DFT results

r2SCAN+rVV10 gives CuNi₄Se₅ [I4/mmm, tetragonal] a volume of 17.4 Å³ per atom.

BEEF-vdW predicts that Ti₃MoCuNi [I4/mmm, tetragonal] has a volume of 14.9 Å³ per atom.

PET-OMat-S (machine-learned potential) gives CePtSi [I4₁md, tetragonal] a volume of 20.9 Å³ per atom.

r2SCAN meta-GGA gives Y₂NiRh₄B₄ [Fmmm, orthorhombic] a volume of 13.0 Å³ per atom.

r2SCAN meta-GGA predicts that Mg₃VO₄ [Pm3̄m, cubic] has a volume of 9.5 Å³ per atom.

r2SCAN meta-GGA predicts that Ni₉ZnSb₂ [P4/mmm, tetragonal] has a volume of 12.0 Å³ per atom.

optPBE-vdW gives CaCu2SiS4 [I-42m] (+1.6% uniaxial strain along [100]) a volume of 20.2 Å³ per atom.

In the lab, RbAg2SbS4 (P3221) shows a volume of 26.49 Å³/atom (diffraction). r2SCAN+rVV10 predicts that RbAg₂SbS₄ [P3₂21, trigonal] has a volume of 26.2 Å³ per atom.

Experiment gives unstrained MgVO3 (Cmmm) a volume of 13.88 Å³/atom (diffraction). DFT (PBEsol) gives MgVO₃ [Cmcm, orthorhombic] (+0.8% (100) biaxial strain) a volume of 14.0 Å³ per atom.

HSE06 hybrid DFT gives LaAl₂Si₂ [P3̄m1, trigonal] (+1% (0001) biaxial strain) a volume of 21.9 Å³ per atom.

r2SCAN meta-GGA predicts that ordered Sn₀.₁₂₅Si₀.₈₇₅ [Cmm2, orthorhombic] has a volume of 22.9 Å³ per atom.

DFT (PBEsol) gives calcium fluorobromide [F4̄3m, cubic] a volume of 21.8 Å³ per atom.